Calculated properties

La₄YN₅ (I4, tetragonal), T = 300 K by r2SCAN meta-GGA → cubic anharmonic force as a percentage of the harmonic force at classical thermal displacements 14, four-phonon scattering as a percentage of all scattering of heat-carrying phonons 14, percentage contribution of tunneling to thermal conductivity 16
BaScSb (P4/nmm, tetragonal) by r2SCAN+rVV10 → magnetization M 0.64 μ_B/atom
MnCuAu (I4mm, tetragonal) by r2SCAN+SOC → orbital magnetic moment of copper with spins along c 0.005 μ_B, orbital magnetic moment of gold with spins along c 0.021 μ_B, orbital moment μL of Cu for spins parallel to the a axis 0.002 μ_B, orbital moment μL of Au for spins parallel to the a axis 0.035 μ_B
UMoO₅ (Pcca, orthorhombic), T = 300 K by r2SCAN+U → cubic anharmonic force as a percentage of the harmonic force at classical thermal displacements 14, four-phonon scattering as a percentage of all scattering of heat-carrying phonons 8, percentage contribution of tunneling to thermal conductivity 7
Y₆GeSi₂Te₃ (C2/m, monoclinic) by r2SCAN+rVV10 → imaginary dielectric function ε2 (interband only) at 0.5 eV 9.4, imaginary dielectric function ε2 (interband only) at 0.75 eV 11, imaginary dielectric function ε2 (interband only) at 1 eV 13, imaginary dielectric function ε2 (interband only) at 1.25 eV 14, imaginary dielectric function ε2 (interband only) at 1.5 eV 14, imaginary dielectric function ε2 (interband only) at 2 eV 11
CaSn₂S₅ (P1̄, triclinic) by r2SCAN+rVV10 → theoretical minimum direct band gap with spin-orbit coupling 1.26 eV
calcium magnesium nitride (P3̄m1, trigonal) by r2SCAN with the gap of HSE06, with independent particles → thin-film extinction coefficient (k) at λ = 365 nm 0.08, Re(ñ) of the film at 365 nm 2.65
M'-europium tantalate, T = 300 K by r2SCAN meta-GGA → frequency ω at which the normalized cumulative κL of 100 nm grains reaches 50% 83 1/cm, frequency ω at which the normalized cumulative κL of 100 nm grains reaches 90% 345 1/cm
Sn₂SiGe₅ (Cm, monoclinic), biaxial ε∥ = +2%, (001) plane by GFN1-xTB (tight binding) → strain energy per atom 6.552 meV/atom, average in-plane stress (σxx + σyy)/2 (tensile > 0) 2.009 GPa
Ba₅SnCl₅ (C2/m, monoclinic) by r2SCAN+rVV10 → plasma frequency 1.96 eV, rms Fermi velocity ⟨v_F²⟩^(1/2) 4.39 ×10⁵ m/s, ρ0λ product 57.4 ×10⁻¹⁶ Ω m², lowest Drude plasma frequency 1.59 eV, largest intraband plasma frequency 2.29 eV, product of bulk resistivity and mean free path (ρ0λ) along the optimal axis 43.6 ×10⁻¹⁶ Ω m²
MnInGaF₆ (P312, trigonal) by r2SCAN+U → E_form -2.67 eV atom⁻¹
R-3 SbI3(10-11) on P2/c YTaO4(010) by r2SCAN+rVV10 → work of separation 0.27 J/m2, shortest interfacial contact distance 2.90 Å, dipole-induced potential shift at the interface -0.34 eV
Pu₂Br₄F (R3̄m, rhombohedral) by r2SCAN+U → F-site Vzz 5.97 ×10²¹ V/m², EFG asymmetry parameter η at the F site 0.00
W₃MoO₁₂ (I4mm, tetragonal), external pressure of 12 GPa by HSE06 hybrid DFT → lattice parameter along the a axis 7.369 Å, c-axis length 7.693 Å, ρ 6.674 g/cm^3, mean nearest-neighbour (NN) spacing 1.793 Å, shortest Mo nearest-neighbour distance 1.702 Å, longest Mo bond length in the first coordination shell 1.856 Å
rutile-type zirconium(IV) oxide by r2SCAN meta-GGA → electron occupation of the 4d subshell per zirconium atom 1.7, Zr 4d-band center vs. VBM (occupied states) -3.24 eV, electron occupation of the 2p subshell per oxygen atom 4.9, O 2p-band center vs. VBM (occupied states) -2.22 eV
Ba₂LaTaO₆ (R3̄, rhombohedral), external pressure of 6 GPa by rSCAN → effective mass of electrons 0.85 m_0
LuRhIn₅ (P4/mmm, tetragonal) by r2SCAN meta-GGA → imaginary dielectric function ε2 (interband only) at 0.5 eV 34, imaginary dielectric function ε2 (interband only) at 0.75 eV 32, imaginary dielectric function ε2 (interband only) at 1 eV 32, imaginary dielectric function ε2 (interband only) at 1.25 eV 28, imaginary dielectric function ε2 (interband only) at 1.5 eV 28, imaginary dielectric function ε2 (interband only) at 2 eV 26
Au2Zn2Sb (I4/mmm) by r2SCAN meta-GGA → 400–700 nm absorption cross section per volume of a sphere in water in the small-particle limit 11 μm²/μm³, 700–1350 nm absorption cross section per volume of a sphere in water in the small-particle limit 3.3 μm²/μm³
CaInMo₂O₈ (I4̄, tetragonal) by r2SCAN+U → ρ 5.41 g/cm^3
wurtzite zinc telluride (P6₃mc, hexagonal), sodium replacing zinc, 1/18 substitution by HSE06 hybrid DFT → theoretical largest gap near EF 2.133 eV, theoretical HOMO-LUMO energy gap ΔEHL 0.000 eV [observed: ZnTe (P63mc): band gap 2.3 eV (nanostructure, micro-photoluminescence of single nanowires at room temperature)]
Hf5ZrIn6 (Cmmm) by r2SCAN meta-GGA → plasma frequency 4.90 eV, rms Fermi velocity ⟨v_F²⟩^(1/2) 6.05 ×10⁵ m/s, ρ0λ product 12.9 ×10⁻¹⁶ Ω m², lowest Drude plasma frequency 4.02 eV, largest intraband plasma frequency 5.36 eV, product of bulk resistivity and mean free path (ρ0λ) along the optimal axis 11.0 ×10⁻¹⁶ Ω m²
Rb₂CdGeTe₄ (I4̄2m, tetragonal) by r2SCAN+rVV10 → mean atomic volume 34.8 Å3/atom
HfZrO4 (Pc), Ga on Hf's site next to Ga on Hf's site, an ordered alloy by HSE06 hybrid DFT (remark: the host may rearrange around Ga_Hf–Ga_Hf(0)) → binding energy of the complex for Ga(Hf)× + Ga(Hf)× ⇌ (Ga(Hf)-Ga(Hf))× (> 0 is attractive) 1.63 eV
LiFeP2O7 (C2) by r2SCAN+U → E_form -2.38 eV atom⁻¹
Ag₂CuAsS₄ (I4̄, tetragonal), (110) facet, outermost layer S, subsurface AgAs and, on the other side, outermost layer S, subsurface AgCu by r2SCAN meta-GGA → mean surface energy γ 0.43 J/m2, mean surface stress (fxx + fyy)/2 (tension positive) 0.6 N/m
Cu₂ZrTeSe₂ (C2/m, monoclinic) by HSE06 hybrid DFT → theoretical smallest direct band-gap energy Eg,dir 0.82 eV, theoretical band gap with SOC 0.66 eV, theoretical minimum direct band gap with spin-orbit coupling 0.80 eV
Ba₂InGaO₅ (Imma, orthorhombic), nitrogen replacing oxygen, 4c site (0.25, 0.25, 0.25), most favorable growth conditions for this defect by r2SCAN with HSE06 band edges → E_form (EF at midgap) 2.48 eV
TaCoRuPt (Pmmm, orthorhombic) by r2SCAN meta-GGA → Ta-site Vzz -4.33 ×10²¹ V/m², magnitude of CQ(Ta) 332 MHz, frequency of the uppermost Ta NQR line 71.0 MHz, Co-site Vzz 3.00 ×10²¹ V/m², EFG asymmetry parameter η at the Co site 0.88
CuAlSn₂ (P2₁, monoclinic) by r2SCAN meta-GGA → theoretical band gap Eg 0.00 eV
Mg₂TeSe (P4/mmm, tetragonal) by r2SCAN meta-GGA → NN Mg–Se separation 2.86 Å, NN Mg–Te separation 2.86 Å
LHO (P2₁, monoclinic), neutral missing lanthanum atom, lattice site 2a (0.23 0.45 0.41), μ_La at the La-rich limit by r2SCAN meta-GGA → defect formation enthalpy ΔHf 13.05 eV
Mg6NiPd5 (Cmmm) by r2SCAN meta-GGA → 400–700 nm absorption cross section per volume of a sphere in water in the small-particle limit 26 μm²/μm³, 700–1350 nm absorption cross section per volume of a sphere in water in the small-particle limit 4.4 μm²/μm³